Comparing methods with experiment: lattice constant c

α-UO3 (P-3m1): calculated: HSE06 4.083 Å; PBEsol 4.115 Å | experiment: 4.16 Å (UO3(I), hexagonal, X-ray diffraction)
Pu2Co (P-62m): calculated: PBEsol 4.17 Å | experiment: 3.649 Å (Fe2P (C22) type, Co-rich limit)
Sr5Bi3 (P63/mcm): calculated: r2SCAN 7.571 Å; PBEsol 7.408 Å | experiment: 7.67 Å (Mn5Si3 type); 7.63 Å (Mn5Si3 type, X-ray diffraction)
L10 VPt: calculated: PBEsol 3.861 Å; r2SCAN 3.887 Å | experiment: 3.88 Å (diffraction)
Eu2O2S (P-3m1): calculated: PBEsol 6.638 Å | experiment: 6.68 Å (hexagonal)
CsCu4Se3 (P4/mmm): calculated: LDA 10.07 Å; r2SCAN 10.18 Å; PBEsol 10.12 Å | experiment: 10.07 Å
Pr5Co19B6 (P6/mmm): calculated: PBE 16.54 Å | experiment: 16.57 Å (298 K); 16.56 Å (diffraction)
Ta6Fe7 μ phase: calculated: PBEsol 26.44 Å; r2SCAN 26.92 Å | experiment: 26.98 Å (Fe7W6 type, X-ray diffraction)
LiBeSb (P63mc): calculated: PBEsol 6.701 Å; r2SCAN 6.771 Å | experiment: 6.74 Å (experimental value quoted from the ICSD); 6.739 Å (diffraction)
Ca2NBr (R-3m): calculated: r2SCAN 20.6 Å; PBEsol 20.43 Å | experiment: 21.558 Å
RbCu4S3 (P4/mmm): calculated: PBE 9.547 Å; PBEsol 9.359 Å; r2SCAN 9.465 Å | experiment: 9.43 Å (KCu4S3 type, single crystal, X-ray diffraction)
α-quartz-type GaAsO4 (P3121): calculated: PBEsol 11.49 Å; LDA 11.3 Å; HSE06 11.49 Å; PBE 11.63 Å; BLYP 11.74 Å; optB86b-vdW 11.51 Å; r2SCAN 11.44 Å; PBE+D3 11.53 Å | experiment: 11.375 Å (173 K, diffraction); 11.366 Å (293 K, diffraction)
SrAlGeH (P3m1): calculated: PBEsol 4.84 Å; r2SCAN 4.991 Å | experiment: 4.971 Å (powder diffraction)
BaSn5 (P6/mmm): calculated: PBE 7.212 Å; HSE06 7.24 Å; PBE0 7.228 Å; revPBE+D3 6.995 Å; PBEsol 7.057 Å; PBE+D3 7.037 Å; LDA 6.974 Å; AM05 7.046 Å | experiment: 7.097 Å (hexagonal, AlB2-derived variant, 300 K, powder x-ray diffraction with Si internal standard)
Mo3Se4 (R-3): calculated: r2SCAN 11.35 Å | experiment: 11.176 Å (rhombohedral Chevrel phase); 11.21 Å
Yb2O2Se (P-3m1): calculated: HSE06 6.669 Å | experiment: 6.675 Å (single crystal, 100 K, single-crystal X-ray diffraction); 6.697 Å (hexagonal La2O3 type)